Calculated properties

La2NiPt3Zn4 (P-4m2); r2SCAN; V/N 18.7 Å3/atom
Zr0.75Y0.25B12 (Fm-3m), statistically disordered mixed crystal; r2SCAN; V/N 7.8 Å3/atom
low tridymite (SiO2) (Cc); r2SCAN; V/N 14.8 Å3/atom; vs measured: volume 14.74 Å³/atom (298 K, diffraction)
Nb4Se3S (P-6m2), at 5 GPa; PET-OMat-S (machine-learned potential); V/N 17.0 Å3/atom
Ca2Ag2In (Immm); r2SCAN; V/N 25.2 Å3/atom
La4Y2C3Se3 (C2/m); PBEsol; V/N 22.4 Å3/atom
Ba6MgHg (I4/mmm); PET-OMat-S (machine-learned potential); V/N 52.1 Å3/atom
monoclinic ZrO2 (P2_1/c), -3.6% [010] uniaxial strain; r2SCAN; V/N 11.7 Å3/atom; vs measured: unstrained ZrO2 (P21/c): volume 11.74 Å³/atom (diffraction)
GeS2 (I-42d), under biaxial strain of +2.4% in the (110) plane; HSE06; V/N 25.3 Å3/atom; vs measured: unstrained GeS2 (I-42d): volume 22.88 Å³/atom (diffraction)
rutile MoO2; MS-PBEl; V/N 11.6 Å3/atom; vs measured: volume 11.02 Å³/atom (diffraction)
VMoGe4 (C2/m); r2SCAN; V/N 14.8 Å3/atom
Pr3MoO7 (P2_12_12_1); r2SCAN+U; V/N 14.7 Å3/atom; vs measured: volume 14.21 Å³/atom (293 K, diffraction)
alpha-B, under biaxial strain of +2.4% in the (0001) plane; r2SCAN+D4; V/N 7.5 Å3/atom; vs measured: unstrained B (R-3m): volume 7.32 Å³/atom (diffraction)
HfFeP (P-62m); r2SCAN; V/N 14.0 Å3/atom
Mn2Au2O5 (P2/c); r2SCAN+U; V/N 12.5 Å3/atom
Cu5MgO8 (F-43m); r2SCAN; V/N 10.1 Å3/atom